{"formula": "β-PbF₂", "xc": "DFT-PBEsol", "polycrystalline Poisson's ratio ν (Hill average)": 0.359, "aggregate compressional wave velocity VP [km/s]": 3.710, "aggregate shear-wave velocity VS [km/s]": 1.741, "Debye temperature ΘD from the average sound velocity [K]": 226.7, "experiment": "Poisson's ratio = 0.334 (fluorite, single crystal, 298 K, Hill average of single-crystal constants, resonance), longitudinal speed of sound = 3.431 km/s (fluorite, single crystal, 300 K, Hill average of single-crystal constants, ultrasonic pulse), transverse speed of sound = 1.7 km/s (fluorite, 298 K, Hill average of single-crystal elastic constants, resonance), Debye temperature = 221.2 K (fluorite, 300 K, from elastic constants, from room-temperature elastic constants, Hill average, ultrasonic pulse)"}
{"formula": "3C-SiC", "sg": "F-43m", "case": "-2% strain applied along the [110] axis", "xc": "DFT-PBEsol", "polycrystalline Poisson's ratio ν (Hill average)": 0.181, "aggregate compressional wave velocity VP [km/s]": 12.20, "aggregate shear-wave velocity VS [km/s]": 7.613, "Debye temperature ΘD from the average sound velocity [K]": 1152, "experiment": "unstrained SiC (3C, F-43m): Debye temperature = 1200 K (300 K); unstrained SiC (cubic, F-43m): longitudinal speed of sound = 11.2 km/s; unstrained SiC (phase not stated): transverse speed of sound = 7220 m/s (ceramic, sintered plate, average of nine points, ultrasonic pulse-echo); unstrained SiC (β, F-43m): Poisson's ratio = 0.17"}
{"formula": "L12 ScIn₃", "xc": "DFT-PBEsol", "polycrystalline Poisson's ratio ν (Hill average)": 0.322, "aggregate compressional wave velocity VP [km/s]": 3.717, "aggregate shear-wave velocity VS [km/s]": 1.903, "Debye temperature ΘD from the average sound velocity [K]": 226.2}
{"formula": "CsCaH3", "sg": "Pm-3m", "xc": "DFT-PBEsol", "polycrystalline Poisson's ratio ν (Hill average)": 0.178, "aggregate compressional wave velocity VP [km/s]": 4.112, "aggregate shear-wave velocity VS [km/s]": 2.574, "Debye temperature ΘD from the average sound velocity [K]": 318.1}
{"formula": "zinc-blende BeTe", "xc": "DFT (LDA)", "polycrystalline Poisson's ratio ν (Hill average)": 0.225, "aggregate compressional wave velocity VP [km/s]": 4.815, "aggregate shear-wave velocity VS [km/s]": 2.869, "Debye temperature ΘD from the average sound velocity [K]": 340.3}
{"formula": "cubic Na₂ZnGe", "sg": "F-43m", "xc": "DFT-PBEsol", "polycrystalline Poisson's ratio ν (Hill average)": 0.429}
{"formula": "B1 LiF", "case": "under an applied pressure of 5 GPa", "xc": "DFT-PBE", "polycrystalline Poisson's ratio ν (Hill average)": 0.229, "aggregate compressional wave velocity VP [km/s]": 7.761, "aggregate shear-wave velocity VS [km/s]": 4.601, "Debye temperature ΘD from the average sound velocity [K]": 762.7, "experiment": "LiF (Fm-3m) at ambient pressure: Poisson's ratio = 0.225, longitudinal speed of sound = 7.2 km/s (298 K), Debye temperature = 732 K (calorimetric, low-temperature specific heat); LiF (rock salt, Fm-3m) at ambient pressure: transverse speed of sound = 4.285 km/s (297 K, adiabatic, Hill average from single-crystal constants, resonance)"}
{"formula": "WTiC2", "sg": "Pmm2", "xc": "DFT-PBEsol", "polycrystalline Poisson's ratio ν (Hill average)": 0.296, "aggregate compressional wave velocity VP [km/s]": 6.838, "aggregate shear-wave velocity VS [km/s]": 3.682, "Debye temperature ΘD from the average sound velocity [K]": 560.5}
{"formula": "cubic AlAs", "xc": "DFT (LDA)", "polycrystalline Poisson's ratio ν (Hill average)": 0.271, "empirical Vickers hardness estimate [GPa]": 6.155, "aggregate compressional wave velocity VP [km/s]": 5.870, "aggregate shear-wave velocity VS [km/s]": 3.291, "Debye temperature ΘD from the average sound velocity [K]": 386.4, "experiment": "Poisson's ratio = 0.3 (zincblende), Knoop hardness = 5 GPa, longitudinal speed of sound = 5.7 km/s (approximate, derived from GaAs/AlAs superlattice line frequencies with elastic model, along growth axis, Raman folded acoustic phonons), Debye temperature = 417 K (sphalerite)"}
{"formula": "galena (PbS)", "sg": "Fm-3m", "xc": "DFT-PBEsol", "polycrystalline Poisson's ratio ν (Hill average)": 0.268, "aggregate compressional wave velocity VP [km/s]": 3.680, "aggregate shear-wave velocity VS [km/s]": 2.073, "Debye temperature ΘD from the average sound velocity [K]": 232.7, "experiment": "Poisson's ratio = 0.276 (isotropic average of measured elastic constants), longitudinal speed of sound = 3.649 km/s (295 K, Voigt-Reuss-Hill average of measured elastic constants), transverse speed of sound = 2.049 km/s (295 K, Voigt-Reuss-Hill average of measured elastic constants), Debye temperature = 225 K (cubic NaCl, calorimetric, three-dimensional Debye fit, 50 K to room temperature)"}
{"formula": "B1 ScN", "xc": "DFT-PBE", "polycrystalline Poisson's ratio ν (Hill average)": 0.190, "aggregate compressional wave velocity VP [km/s]": 9.763, "aggregate shear-wave velocity VS [km/s]": 6.042, "Debye temperature ΘD from the average sound velocity [K]": 879.6, "experiment": "Debye temperature = 721 K"}
{"formula": "Cs₂AgBiCl₆ double perovskite", "sg": "Fm-3m", "xc": "DFT-PBEsol", "polycrystalline Poisson's ratio ν (Hill average)": 0.350, "aggregate compressional wave velocity VP [km/s]": 3.165, "aggregate shear-wave velocity VS [km/s]": 1.520, "Debye temperature ΘD from the average sound velocity [K]": 163.0}
{"formula": "zinc-blende CdTe", "case": "biaxially strained by +2.4% in the (001) plane", "xc": "DFT-PBEsol", "polycrystalline Poisson's ratio ν (Hill average)": 0.337, "aggregate compressional wave velocity VP [km/s]": 3.152, "aggregate shear-wave velocity VS [km/s]": 1.563, "Debye temperature ΘD from the average sound velocity [K]": 160.2, "experiment": "unstrained CdTe (F-43m): longitudinal speed of sound = 3.08 km/s; unstrained CdTe (zincblende, F-43m): Poisson's ratio = 0.41, transverse speed of sound = 1.7 km/s (300 K), Debye temperature = 160 K (calorimetric, low-temperature limit)"}
{"formula": "cubic InP", "sg": "F-43m", "xc": "DFT-PBEsol", "polycrystalline Poisson's ratio ν (Hill average)": 0.292, "empirical Vickers hardness estimate [GPa]": 4.873, "aggregate compressional wave velocity VP [km/s]": 4.796, "aggregate shear-wave velocity VS [km/s]": 2.599, "Debye temperature ΘD from the average sound velocity [K]": 294.0, "experiment": "Poisson's ratio = 0.36, microindentation hardness = 4.1 GPa, longitudinal speed of sound = 5.13 km/s (zincblende, 300 K), transverse speed of sound = 3.103 km/s (zincblende, 300 K, one of two shear modes), Debye temperature = 321 K (zincblende, 300 K)"}
{"formula": "zinc-blende CdS", "xc": "DFT-PBE", "polycrystalline Poisson's ratio ν (Hill average)": 0.354, "aggregate compressional wave velocity VP [km/s]": 4.093, "aggregate shear-wave velocity VS [km/s]": 1.946, "Debye temperature ΘD from the average sound velocity [K]": 219.9, "experiment": "CdS (P63mc): longitudinal speed of sound = 4.25 km/s (single crystal, low temperature, resonant Brillouin scattering); CdS (hexagonal, P63mc): Poisson's ratio = 0.38 (polycrystal, 293 K); CdS (wurtzite, P63mc): transverse speed of sound = 1.84 km/s, Debye temperature = 219 K (0 K)"}
{"formula": "cubic SrF2", "sg": "Fm-3m", "case": "at 12 GPa", "xc": "DFT-PBEsol", "polycrystalline Poisson's ratio ν (Hill average)": 0.360, "aggregate compressional wave velocity VP [km/s]": 5.988, "aggregate shear-wave velocity VS [km/s]": 2.803, "Debye temperature ΘD from the average sound velocity [K]": 389.3, "experiment": "SrF2 (Fm-3m) at ambient pressure: longitudinal speed of sound = 5.228 km/s (260 K, Hill average of single-crystal elastic constants), transverse speed of sound = 2.845 km/s (300 K, Hill average of single-crystal elastic constants); SrF2 (cubic, Fm-3m) at ambient pressure: Poisson's ratio = 0.29 (polycrystal, 293 K), Debye temperature = 378 K (single crystal)"}
{"formula": "fluorite CaF₂", "xc": "DFT (LDA)", "polycrystalline Poisson's ratio ν (Hill average)": 0.298, "aggregate compressional wave velocity VP [km/s]": 6.934, "aggregate shear-wave velocity VS [km/s]": 3.720, "Debye temperature ΘD from the average sound velocity [K]": 531.6, "experiment": "Poisson's ratio = 0.28 (single crystal, typical value), longitudinal speed of sound = 6.68 km/s (fluorite), transverse speed of sound = 3.665 km/s (fluorite, 295.5 K, Hill average of single-crystal constants, pulse ultrasonic), Debye temperature = 474 K (from Debye-type fit to thermal expansion)"}
{"formula": "monoclinic TiNbMo₂", "sg": "P2/m", "xc": "DFT-r2SCAN", "polycrystalline Poisson's ratio ν (Hill average)": 0.368, "aggregate compressional wave velocity VP [km/s]": 5.728, "aggregate shear-wave velocity VS [km/s]": 2.617, "Debye temperature ΘD from the average sound velocity [K]": 346.6}
{"formula": "B1 RbCl", "xc": "PET-OMAD-S (machine-learned potential)", "polycrystalline Poisson's ratio ν (Hill average)": 0.280, "aggregate compressional wave velocity VP [km/s]": 3.100, "aggregate shear-wave velocity VS [km/s]": 1.713, "Debye temperature ΘD from the average sound velocity [K]": 173.7, "experiment": "Poisson's ratio = 0.29 (cubic, 293 K, polycrystalline average calculated from single-crystal elastic data), longitudinal speed of sound = 3.07 km/s (rock salt, 298 K, Hill average from single-crystal stiffnesses, ultrasonic pulse), transverse speed of sound = 1.662 km/s (rock salt, 300 K, Hill average from single-crystal stiffnesses, ultrasonic pulse), Debye temperature = 161 K (NaCl structure, 298 K, from Debye-Waller factors, X-ray/neutron diffraction or Mossbauer)"}
{"formula": "B2 SiRu", "xc": "DFT-PBEsol", "polycrystalline Poisson's ratio ν (Hill average)": 0.311, "aggregate compressional wave velocity VP [km/s]": 7.098, "aggregate shear-wave velocity VS [km/s]": 3.717, "Debye temperature ΘD from the average sound velocity [K]": 535.8}
{"formula": "half-Heusler MgAgAs", "xc": "DFT-PBEsol", "polycrystalline Poisson's ratio ν (Hill average)": 0.418}
{"formula": "wurtzite BN", "case": "biaxially strained by -1.6% in the (11-20) plane", "xc": "DFT-PBEsol", "polycrystalline Poisson's ratio ν (Hill average)": 0.139, "aggregate compressional wave velocity VP [km/s]": 16.41, "aggregate shear-wave velocity VS [km/s]": 10.63, "Debye temperature ΘD from the average sound velocity [K]": 1942, "experiment": "unstrained BN (cubic, F-43m): Poisson's ratio = 0.15; unstrained BN (wurtzite, P63mc): longitudinal speed of sound = 16000 m/s (orientational average, inelastic X-ray scattering), transverse speed of sound = 11450 m/s (orientational average, inelastic X-ray scattering), Debye temperature = 1400 K (300 K)"}
{"formula": "antifluorite Na₂O", "xc": "DFT (LDA)", "polycrystalline Poisson's ratio ν (Hill average)": 0.240, "aggregate compressional wave velocity VP [km/s]": 6.401, "aggregate shear-wave velocity VS [km/s]": 3.744, "Debye temperature ΘD from the average sound velocity [K]": 521.8}
{"formula": "face-centered cubic Au", "xc": "DFT-PBEsol", "polycrystalline Poisson's ratio ν (Hill average)": 0.434, "aggregate compressional wave velocity VP [km/s]": 3.284, "aggregate shear-wave velocity VS [km/s]": 1.123, "Debye temperature ΘD from the average sound velocity [K]": 147.9, "experiment": "Poisson's ratio = 0.42, longitudinal speed of sound = 3240 m/s (293 K, hard drawn), transverse speed of sound = 1.2 km/s (polycrystal, 295 K), Debye temperature = 165 K (fcc)"}
{"formula": "cubic CsCdH₃", "sg": "Pm-3m", "xc": "DFT-PBEsol", "polycrystalline Poisson's ratio ν (Hill average)": 0.226, "aggregate compressional wave velocity VP [km/s]": 3.744, "aggregate shear-wave velocity VS [km/s]": 2.228, "Debye temperature ΘD from the average sound velocity [K]": 296.7}
{"formula": "zinc-blende AlN", "xc": "PET-OMAD-S (machine-learned potential)", "polycrystalline Poisson's ratio ν (Hill average)": 0.253, "aggregate compressional wave velocity VP [km/s]": 10.35, "aggregate shear-wave velocity VS [km/s]": 5.948, "Debye temperature ΘD from the average sound velocity [K]": 898.2, "experiment": "AlN (P63mc): Poisson's ratio = 0.25 (ceramic, hot-pressed), longitudinal speed of sound = 10.92 km/s (single crystal, average of measured single-crystal elastic constants), transverse speed of sound = 6360 m/s; AlN (hexagonal, P63mc): Debye temperature = 950 K (from elastic constants, from polycrystalline elastic constants)"}
{"formula": "rhombohedral CaCd", "sg": "R-3m", "xc": "PET-OMAD-S (machine-learned potential)", "polycrystalline Poisson's ratio ν (Hill average)": 0.269, "aggregate compressional wave velocity VP [km/s]": 3.635, "aggregate shear-wave velocity VS [km/s]": 2.045, "Debye temperature ΘD from the average sound velocity [K]": 226.6}
{"formula": "cubic BaF₂", "xc": "PET-OMAD-S (machine-learned potential)", "polycrystalline Poisson's ratio ν (Hill average)": 0.344, "aggregate compressional wave velocity VP [km/s]": 4.318, "aggregate shear-wave velocity VS [km/s]": 2.108, "Debye temperature ΘD from the average sound velocity [K]": 262.1, "experiment": "Poisson's ratio = 0.31 (cubic, 293 K, polycrystal average from single-crystal data), longitudinal speed of sound = 4.342 km/s (fluorite, 298 K, Hill average, pulse superposition), transverse speed of sound = 2.28 km/s (fluorite, polycrystal), Debye temperature = 282 K (from elastic constants, ultrasonic elastic constants at low temperature)"}
{"formula": "cubic CdSe", "sg": "F-43m", "xc": "PET-OMAD-S (machine-learned potential)", "polycrystalline Poisson's ratio ν (Hill average)": 0.369, "aggregate compressional wave velocity VP [km/s]": 3.544, "aggregate shear-wave velocity VS [km/s]": 1.617, "Debye temperature ΘD from the average sound velocity [K]": 178.3, "experiment": "CdSe (P63mc): Poisson's ratio = 0.37, longitudinal speed of sound = 3.68 km/s (polycrystal, 295 K, ultrasonic pulse-echo), transverse speed of sound = 1.622 km/s (polycrystal, 295 K, ultrasonic pulse-echo), Debye temperature = 180 K"}
{"formula": "fcc Ag", "xc": "DFT-PBEsol", "polycrystalline Poisson's ratio ν (Hill average)": 0.365, "aggregate compressional wave velocity VP [km/s]": 3.917, "aggregate shear-wave velocity VS [km/s]": 1.806, "Debye temperature ΘD from the average sound velocity [K]": 237.3, "experiment": "Poisson's ratio = 0.38 (bulk), longitudinal speed of sound = 3.6 km/s (approximate), transverse speed of sound = 1.6 km/s (0.99 fine), Debye temperature = 226 K (from elastic constants, T to 0 K)"}
{"formula": "rock-salt BaS", "case": "biaxially strained by +1% in the (001) plane", "xc": "DFT-PBEsol", "polycrystalline Poisson's ratio ν (Hill average)": 0.255, "aggregate compressional wave velocity VP [km/s]": 4.213, "aggregate shear-wave velocity VS [km/s]": 2.417, "Debye temperature ΘD from the average sound velocity [K]": 250.7}
{"formula": "β-NiAl", "xc": "DFT-PBEsol", "polycrystalline Poisson's ratio ν (Hill average)": 0.306, "aggregate compressional wave velocity VP [km/s]": 6.741, "aggregate shear-wave velocity VS [km/s]": 3.563, "Debye temperature ΘD from the average sound velocity [K]": 522.0, "experiment": "Poisson's ratio = 0.313 (polycrystal, 295 K)"}